First-principles data

We ran r²SCAN+rVV10 on La₆GeAs₂Se₃ [C2/m, No. 12] and found that its average QTAIM charge of La is 1.61 e, its average QTAIM charge of Ge is -1.89 e, its average QTAIM charge of As is -1.76 e and its average QTAIM charge of Se is -1.42 e. When the lanthanum gold antimonide LaAuSb [P6₃/mmc, No. 194] is calculated with r²SCAN+rVV10, the reflectance at 450 nm is 46 %, the reflectance at 550 nm is 51 %, the reflectance at 633 nm is 50 % and the reflectance at 650 nm is 50 %. When PtB₂S₄O₁₆ [P1̄, No. 2] is calculated with r²SCAN+rVV10, the S–O nearest-neighbor distance is 1.41 Å, the B–O nearest-neighbor distance is 1.46 Å and the Pt–O nearest-neighbor distance is 2.01 Å. We ran DFT (r2SCAN) on the beryllium tin phosphide BeSnP₂ [I4̄2d, No. 122] and found that its ΔHf is -0.30 eV per atom. When Ba2CuO3 [Immm] (+1.5% biaxial strain in the (001) plane) is calculated with MACE-MPA-0 (machine-learned potential), the lowest zone-center optical phonon frequency (negative if imaginary) is 81.77 cm^-1. When the potassium vanadium nickel arsenide KVNiAs₂ [I4̄m2, No. 119] is calculated with DFT (r2SCAN), the energy above the ground-state hull is 0.0 meV/atom, the energy of cohesion is 3.76 eV per atom and the mass density is 4.73 g/cc. Experiment gives unstrained CdS (P63mc) a thermal conductivity of 20 W/(m K) (283 K, handbook value) and a thermal conductivity of 20 W/(m K) (along c, 300 K). Experiment gives unstrained CdS (greenockite, P63mc) a thermal conductivity of 14 W/(m K) (in the basal plane). When wurtzite cadmium sulphide [P6₃mc, No. 186] (ε_[0001] = +1%, uniaxial) is calculated with DFT (r2SCAN), the lowest zone-center optical phonon frequency (negative if imaginary) is 42.65 cm^-1, the isotropic average of the lattice thermal conductivity tensor at room temperature is 14.98 W m⁻¹ K⁻¹, the phonon thermal conductivity κph in the plane normal to c at room temperature is 14.59 W m⁻¹ K⁻¹, the lattice thermal conductivity in the c direction at room temperature is 15.77 W m⁻¹ K⁻¹ and the orientation-averaged phonon thermal conductivity at room temperature for isotopically pure material is 15.76 W m⁻¹ K⁻¹. We ran r²SCAN with HSE06 band edges on N on S's site in Ga4SnS7 [Pc] (site 2a at 0.22 0.24 0.93, in the growth that favours it most) (remark: further charges may be stable) and found that its formation energy at the VBM for charge state 0 is 2.33 eV and its formation energy at the VBM for charge state -1 is 3.10 eV. We ran DFT-PBEsol on zinc on the chromium site in a sheet of CrPS₃Te (sublattice concentration 1/6) and found that its length of lattice vector a is 7.640 Å, its b-axis lattice constant is 11.63 Å, its geometric thickness (center to center of the outermost atoms) is 3.712 Å, its average nearest-neighbor distance at the 8-coordinate dopant site is 2.888 Å and its change in the in-plane area per atom is 1.612 %. We ran BEEF-vdW on the magnesium mercury zinc selenide Mg₃HgZn₄Se₈ [P3m1, No. 156] (-3% (0001) biaxial strain) and found that its average volume per atom is 25.1 A^3/atom. When Rb2Tl3Br5 [C2/m] is calculated with r²SCAN+rVV10 shifted to the HSE06 gap, the nb(589 nm) is 1.94, the RI at 589 nm (close to the ab-plane normal) is 2.03 and the refractive index at 589 nm in a direction 4° from the a axis is 2.07. When Mo2WB2 [P4/mbm] is calculated with DFT-PBEsol, the lowest zone-center optical phonon frequency (negative if imaginary) is 150.0 cm^-1, the 300 K lattice-scattering resistivity in the basal plane is 18.82 μΩ cm, the phonon-limited resistivity along the c axis at room temperature is 28.31 μΩ cm, the electron-phonon coupling constant λ is 0.668 and the 300 K electron mean free path is 4.563 nm. We ran DFT (r2SCAN) on SrMg₅Ir₂ intermetallic [Immm, No. 71] and found that its Mg–Ir nearest-neighbor distance is 2.55 Å and its Sr–Ir nearest-neighbor distance is 3.34 Å. We ran r²SCAN+rVV10 on Sr₄PtAsO [I4mm, No. 107] and found that its bulk modulus B is 53 GPa. When the ruthenium tungsten selenide RuW₂Se₄ [P1̄, No. 2] is calculated with r²SCAN+rVV10, the mass density is 8.79 g/cc, the E_hull (compound itself excluded from the hull) is -3 meV/atom and the energy of cohesion is 5.43 eV per atom. We ran PBEsol + spin-orbit coupling on Sc₂SiTe [R3̄m, No. 166] and found that its λ is 0.13, its relative contribution of the three lowest phonon branches to λ is 25 %, its superconducting critical temperature Tc is 0.00 K, its anisotropic superconducting transition temperature is 0.00 K, its γ (with electron-phonon mass enhancement) is 2.2 mJ/(K² mol of formula units) and its D(EF) including both spins is 0.20 per eV per atom. When delta-gallium selenide [P6₃mc, No. 186] (at T = 600 K) is calculated with r²SCAN+rVV10, the median heat-carrier speed in the most thermally conductive direction is 1.7 km/s and the median lifetime of heat-carrying phonons along the direction of highest thermal conductivity is 22 ps. When C6H14F2MoN2O4 [C2/c] is calculated with r²SCAN+rVV10, the Mo quadrupolar coupling magnitude is 4.39 MHz, the highest ν_NQR(Mo) is 1.31 MHz, the electric field gradient Vzz at F is 8.66 ×10²¹ V/m² and the ηQ(F) is 0.15. When the (011) surface plane of PBr₇ (phosphorus heptabromide) [Pnma, No. 62] (top layer half a layer of Br, then Br, Br, 2 Br and Br and, on the other side, top layer half a layer of Br, then Br, Br, PBr, Br, Br, PBr, Br, Br, 2 Br and Br) is calculated with r²SCAN+rVV10, the avg. surface energy γs is 0.17 J m⁻² and the mean surface stress (fxx + fyy)/2 (tension positive) is 0.0 N/m. We ran DFT (r2SCAN) on Ba₂Zn₂As₂O [C2/m, No. 12] and found that its strongest IR peak position is 390 cm^-1, its integrated IR intensity (strongest peak) is 1249 km/mol, its total infrared intensity is 3694 km/mol and its max. polar LO freq. is 460 cm^-1. We ran HSE06 + spin-orbit coupling on electrons in delafossite LuAgO2 [R-3m] and found that its S at carrier concentration 1e+18 cm⁻³ and T = 900 K is -573 uV/K, its S at carrier concentration 1e+19 cm⁻³ and T = 900 K is -376 uV/K, its S at carrier concentration 1e+20 cm⁻³ and T = 900 K is -189 uV/K and its S at carrier concentration 1e+21 cm⁻³ and T = 900 K is -66 uV/K. When the hafnium telluride HfTe [P6̄m2, No. 187] is calculated with DFT (LDA), the density of states within about 0.2 eV of the Fermi energy is 0.115 states/eV per atom. When positive charge carriers (holes) in Ba₃SiS₅ [Pnma, No. 62] is calculated with HSE06 + spin-orbit coupling, the S at carrier concentration 1e+18 cm⁻³ and T = 600 K is 759 uV/K, the S at carrier concentration 1e+19 cm⁻³ and T = 600 K is 560 uV/K, the S at carrier concentration 1e+20 cm⁻³ and T = 600 K is 363 uV/K and the S at carrier concentration 1e+21 cm⁻³ and T = 600 K is 167 uV/K. We ran r²SCAN+rVV10 on the dilute limit of Cu doping in β-mercury sulfide (remark: it replaces Hg; with a chemical potential of -0.4 eV for the replaced atom) and found that its solution energy relative to the elemental solute is -0.09 eV. When the gallium titanium telluride GaTi₄Te₈ [F4̄3m, No. 216] is calculated with r²SCAN+rVV10, the mean Ga Bader volume is 18.4 Å^3, the mean Ti Bader volume is 11.5 Å^3 and the mean Te Bader volume is 36.4 Å^3. When the cesium tin bromide Cs₃SnBr₇ [P4/mbm, No. 127] is calculated with r²SCAN+rVV10, the average volume per atom is 38.4 A^3/atom. We ran DFT (r2SCAN) on the Nb(3d) photoemission peak of Nb₂C (diniobium carbide) [P3̄m1, No. 164] (reference: niobium, in space group 229) and found that its binding energy with respect to EF is 203.25 eV, its core-level shift is 0.95 eV, its initial-state component of the XPS chemical shift is 0.80 eV and its screening contribution to the core-level shift is 0.15 eV. When Rb3ScNb2O8 [P-3m1] is calculated with DFT (r2SCAN), the average QTAIM charge of Rb is 0.86 e, the average QTAIM charge of Sc is 2.17 e, the average QTAIM charge of Nb is 2.63 e and the average QTAIM charge of O is -1.25 e. We ran DFT (r2SCAN) on the 99Ru nuclear gamma resonance (NGR) spectrum of hafnium ruthenium rhodium germanide HfRuRhGe [I4̄m2, No. 119] and found that its ruthenium isomer shift referenced to metallic ruthenium is -0.48 mm/s, its nuclear quadrupole coupling constant of ruthenium is 0.26 mm/s, its electric field gradient Vzz at Ru is 3.31 ×10²¹ V/m² and its ηQ(Ru) is 0.00. When Zr3IrGa5 [P-62m] is calculated with DFT (r2SCAN), the DOS at EF with SOC is 0.33 per eV per atom. We ran QSGW on Ba₂CdSeO₆ [Fm3̄m, No. 225] (fixed Ba₂MgSeO₆ cell) and found that its optical reflectance for 589 nm light is 10.72 %, its refractive index at 589 nm is 1.974, its extinction coefficient κ (λ = 589 nm) is 0.000, its refractive index at 193 nm is 2.111 and its extinction coefficient κ (λ = 193 nm) is 0.205. When Sn₃SSe₂Te₃ [P3m1, No. 156] (fixed Pt₃SSe₂Te₃ cell) is calculated with r²SCAN+rVV10 (remark: doubtful), the density of states within about 0.2 eV of the Fermi energy is 0.311 states/eV per atom.